Computed values

Boltzmann equation in r2SCAN run on β-bismuth arsenate finished: coherence fraction κ_C/(κ_P + κ_C) at 300 K from r2SCAN BTE calculations = 12.87 %, κ_L,max/κ_L,min at 300 K (r2SCAN, BTE) = 1.44, lowest directional κ_L at 300 K (r2SCAN, phonon BTE) = 2.01 W/(m K), r2SCAN Boltzmann-equation mean phonon linewidth relative to frequency at 300 K = 2.64 %, κ_l,avg at T = 300 K (r²SCAN) = 2.61 W/(m K)
Boltzmann equation in r2SCAN run on Li₄Ge₃SiO₁₀ (P1) finished: coherence fraction κ_C/(κ_P + κ_C) at 300 K from r2SCAN BTE calculations = 3.13 %, κ_L,max/κ_L,min at 300 K (r2SCAN, BTE) = 1.43, lowest directional κ_L at 300 K (r2SCAN, phonon BTE) = 7.93 W/(m K), r2SCAN Boltzmann-equation mean phonon linewidth relative to frequency at 300 K = 1.52 %, κ_l,avg at T = 300 K (r²SCAN) = 9.4 W/(m K)
Boltzmann equation in r2SCAN run on Zn₅SeS₄ (I-4m2) finished: coherence fraction κ_C/(κ_P + κ_C) at 300 K from r2SCAN BTE calculations = 1.06 %, κ_L,max/κ_L,min at 300 K (r2SCAN, BTE) = 1.33, lowest directional κ_L at 300 K (r2SCAN, phonon BTE) = 14.87 W/(m K), r2SCAN Boltzmann-equation mean phonon linewidth relative to frequency at 300 K = 1.63 %, κ_l,avg at T = 300 K (r²SCAN) = 18.1 W/(m K)
Boltzmann equation in r2SCAN run on pyrite-type PbO2 (Pa-3) finished: coherence fraction κ_C/(κ_P + κ_C) at 300 K from r2SCAN BTE calculations = 8.00 %, r2SCAN average phonon linewidth-to-frequency ratio at 300 K = 2.8 %
Boltzmann equation in r2SCAN+rVV10 run on PbSnS₂ (Pmc2₁) finished: coherence fraction κ_C/(κ_P + κ_C) at 300 K from r2SCAN BTE calculations = 7.31 %, κ_L,max/κ_L,min at 300 K (r2SCAN, BTE) = 2.21, lowest directional κ_L at 300 K (r2SCAN, phonon BTE) = 1.03 W/(m K), r2SCAN Boltzmann-equation mean phonon linewidth relative to frequency at 300 K = 3.22 %, average lattice thermal conductivity at 300 K from the Boltzmann transport equation with r2SCAN = 1.60 W/(m K); vs lab value: PbSnS2 (alloy, Pnma): thermal conductivity = 0.4 W/(m K) (95% dense, 295 K, laser flash)
Boltzmann equation in r2SCAN+rVV10 run on CaCd₂ZnSe₄ (I-42m) finished: coherence fraction κ_C/(κ_P + κ_C) at 300 K from r2SCAN BTE calculations = 7.30 %, ratio of the largest to the smallest principal lattice thermal conductivity at 300 K in r2SCAN with van der Waals interactions = 1.14, smallest principal value of the lattice thermal conductivity tensor at 300 K from r²SCAN with van der Waals interactions = 1.69 W/(m K), mean relative phonon linewidth at 300 K (dispersion-corrected r2SCAN) = 2.8 %, average lattice thermal conductivity at 300 K from the Boltzmann transport equation with r2SCAN = 1.85 W/(m K)
Boltzmann equation in r2SCAN run on Na2ZnGeO4 (Pc) finished: coherence fraction κ_C/(κ_P + κ_C) at 300 K from r2SCAN BTE calculations = 5.52 %, κ_L,max/κ_L,min at 300 K (r2SCAN, BTE) = 1.51, lowest directional κ_L at 300 K (r2SCAN, phonon BTE) = 5.07 W/(m K), r2SCAN Boltzmann-equation mean phonon linewidth relative to frequency at 300 K = 2.23 %, κ_l,avg at T = 300 K (r²SCAN) = 6.48 W/(m K)
Boltzmann equation in r2SCAN run on ZnAl2Se4 (I-4) finished: coherence fraction κ_C/(κ_P + κ_C) at 300 K from r2SCAN BTE calculations = 1.00 %, κ_L,max/κ_L,min at 300 K (r2SCAN, BTE) = 1.22, lowest directional κ_L at 300 K (r2SCAN, phonon BTE) = 8.73 W/(m K), r2SCAN Boltzmann-equation mean phonon linewidth relative to frequency at 300 K = 0.70 %, average lattice thermal conductivity at 300 K from the Boltzmann transport equation with r2SCAN = 9.38 W/(m K), mean phonon thermal conductivity κ_ph at 300 K and 20 nm grain size calculated with the r2SCAN functional = 2.09 W/(m K)